Q: What does r2SCAN give for Li8TaO6 in P-1?
A: The electron mass (at 2° from a) is 2.3 m_e, the electron mass (at 14° from the normal to the ab plane) is 16 m_e and the electron mass (at 3° from the normal to the ac plane) is 26 m_e.

Q: What does r2SCAN give for Zn4La4SiGe3 in #5?
A: The volume is 22.9 Å³ per atom.

Q: What does r2SCAN give for V2CoAl in I4/mmm?
A: The energy of formation is -0.30 eV per atom.

Task: estimate the HSE06 result for In2ZnIr in #194.
Answer: energy of formation -0.27 eV per atom

Q: What does r2SCAN give for Ir6Ru2V in #12?
A: The permittivity at 633 nm (ε1) is -20 and the permittivity at 633 nm (ε2) is 45.

Q: What does r2SCAN give for Y4IrIn3 in P4/mmm?
A: The magnetisation is 0.008 T and the spin polarisation at Fermi level is -4 %.

Q: What does HSE06 give for TiZrHfN3 in #186 (remark: doubtful: it includes the strain energy of another functional's geometry)?
A: The energy of formation is -1.71 eV per atom.

Task: estimate the HSE06 result for ZnGeAsP in #24.
Answer: calculated least direct gap 1.63 eV, calculated band gap with spin-orbit coupling 1.58 eV, density 4.73 g/cm³ and energy above competing phases 7 meV/atom

Q: What does r²SCAN+rVV10 give for Cu_Ag in ZnAg6Ca2 in #164 (site fraction 1/18)?
A: The density of states within about 0.4 eV of the Fermi level is 0.346 states/eV per atom.

Task: estimate the r2SCAN result for ortho-II Cu6Y2Ba4O13 (absolute temperature 300 K).
Answer: frequency below which heat is carried in 100 nm grains (50%) 110 cm-1 and frequency below which heat is carried in 100 nm grains (90%) 330 cm-1

Task: estimate the r²SCAN+rVV10 result for C19Cr2Fe3O19Sb2 in #2 (-1% strain applied along the [010] axis).
Answer: lattice constant a 8.833 Å, lattice constant b 10.07 Å, lattice constant c 15.74 Å, density 2.556 g/cm³, mean distance to the nearest neighbour 1.279 Å and shortest distance from C to its first shell of neighbours 1.142 Å
In experiments on C19Cr2Fe3O19Sb2 (P-1), a = 9.105, b = 10.458, c = 16.242 Å (single crystal, 293 K, single-crystal X-ray diffraction, on the paper's own axes).

Q: What does r2SCAN give for Nb2P3O12 in #15?
A: The interband ε2 (0.5 eV) is 8.2, the interband ε2 (0.75 eV) is 1.8, the interband ε2 (1 eV) is 1.0, the interband ε2 (1.25 eV) is 0.04, the interband ε2 (1.5 eV) is 0.00 and the interband ε2 (2 eV) is 0.00.

Task: estimate the r2SCAN result for a (110)-oriented slab of In2Y3La (thickness ≈ 9 Å, indexed as {10-10} in the underlying hexagonal cell, Pb substituted for the outermost In).
Answer: calculated band gap 0.00 eV

Q: What does r2SCAN give for GaCa2Si3 in #69?
A: The unscreened plasma energy of free electrons is 4.67 eV, the least unscreened plasma energy over polarisations is 3.13 eV, the lowest plasmon is 14.26 eV, the plasmonic quality −ε1/ε2 at 633 nm is 0.41, the sunlight absorbed by an opaque piece is 44 % and the daylight through a 10 nm film is 60 %.

Task: estimate the r2SCAN result for Au5Pd2La5 in #12.
Answer: field gradient Vzz (Pd) -13.7 ×10²¹ V/m², field gradient's asymmetry (Pd) 0.79, quadrupole coupling size (Pd) 219 MHz and highest NQR line (Pd) 59.9 MHz

Q: What does r²SCAN+rVV10+SOC give for a neutral H interstitial in Pb7SSe4Te2 in C2/m (42-atom cell)?
A: The calculated gap between filled and empty levels is 0.000 eV.

Task: estimate the r²SCAN + spin-orbit coupling result for PdFeSi in #129.
Answer: orbital moments (spins along c, Si) 0.002 μB and orbital moments (spins along a, Si) 0.002 μB

Q: What does r2SCAN give for BaSrYSbO6 in F-43m (remark: has imaginary modes; without LO-TO splitting)?
A: The top optical phonon is 788 cm⁻¹.

Q: What does optB88-vdW give for tetragonal Pt2Si (+1.8% shear deformation between [110] and [001]) (remark: without LO-TO splitting)?
A: The top optical phonon is 326 cm⁻¹.

Q: What does r2SCAN give for GaAu3Si in #63?
A: The states at Fermi level with spin-orbit coupling is 0.39 per eV per atom.

Task: estimate the HSE06 result for CdMg2S3 in #36.
Answer: calculated band gap 3.74 eV

Task: estimate the r²SCAN + spin-orbit coupling result for holes in Al4GeO8 in #12 (remark: The holes are so heavy that they may hop rather than move in bands, which the calculation assumes).
Answer: Seebeck coefficient at 600 K (doping 1e+18 per cm³) 769 μV/K, Seebeck coefficient at 600 K (doping 1e+19 per cm³) 571 μV/K, Seebeck coefficient at 600 K (doping 1e+20 per cm³) 373 μV/K and Seebeck coefficient at 600 K (doping 1e+21 per cm³) 174 μV/K

Q: What does r²SCAN+rVV10 with HSE06 band edges give for a Cu(001) coating on AlF3(10−10)?
A: The electron barrier is 2.40 eV.

Q: What does r²SCAN with HSE06 band edges give for O_i in ErKO2 in #166 (under the most favorable growth conditions for the defect)?
A: The formation energy with Fermi level at valence band top (charge +1) is 1.39 eV, the formation energy with Fermi level at valence band top (charge 0) is 2.38 eV, the formation energy with Fermi level at valence band top (charge -1) is 5.61 eV and the formation energy with Fermi level at valence band top (charge -2) is 9.05 eV.

Task: estimate the r²SCAN+rVV10 with HSE06 band edges result for Cl_O in AuSeO3 in #2 (2i site, fractional coordinates 0.39, 0.06, 0.82, in equilibrium with the competing phases the host would decompose into) (remark: further charges may be stable).
Answer: formation energy with Fermi level in mid gap 2.11 eV

Q: What does r2SCAN give for Nb5Sb4 in I4/m?
A: The volume is 21.5 Å³ per atom.
In experiments on it, the volume is 21.02 Å³/atom (diffraction).

Q: What does r2SCAN give for PtNi2LaB in #74?
A: The mean Bader basin volume (La) is 21.2 Å³, the mean Bader basin volume (Ni) is 13.5 Å³, the mean Bader basin volume (Pt) is 22.5 Å³ and the mean Bader basin volume (B) is 7.7 Å³.

Task: estimate the SevenNet-l3i5 (machine-learned potential) result for SnCuGeO5 in #15.
Answer: energy of formation -1.28 eV per atom

Task: estimate the HSE06 + spin-orbit coupling result for holes in AgCaP3O9 in #2 (remark: The holes are so heavy that they may hop rather than move in bands, which the calculation assumes).
Answer: Seebeck coefficient at 300 K (doping 1e+18 per cm³) 705 μV/K, Seebeck coefficient at 300 K (doping 1e+19 per cm³) 507 μV/K, Seebeck coefficient at 300 K (doping 1e+20 per cm³) 309 μV/K and Seebeck coefficient at 300 K (doping 1e+21 per cm³) 114 μV/K

Task: estimate the HSE06 + spin-orbit coupling result for n-type carriers in CuNa5O2S in #123.
Answer: highest power factor over relaxation time (300 K) 5.5 ×10¹⁰ W/(m K² s), highest power factor over relaxation time (600 K) 16 ×10¹⁰ W/(m K² s) and highest power factor over relaxation time (900 K) 26 ×10¹⁰ W/(m K² s)

Q: What does r2SCAN give for the (10-1) surface plane of Mo3BaO10 in #14?
A: The surface energy is 0.35 J/m².

Task: estimate the HSE06 + spin-orbit coupling result for Al0.6875Ga0.3125P/AlP on GaAs0.4375P0.5625(001).
Answer: electron barrier from the first layer into the second -0.158 eV, hole barrier from the first layer into the second 0.191 eV, calculated first layer's gap 2.089 eV and calculated second layer's gap 2.122 eV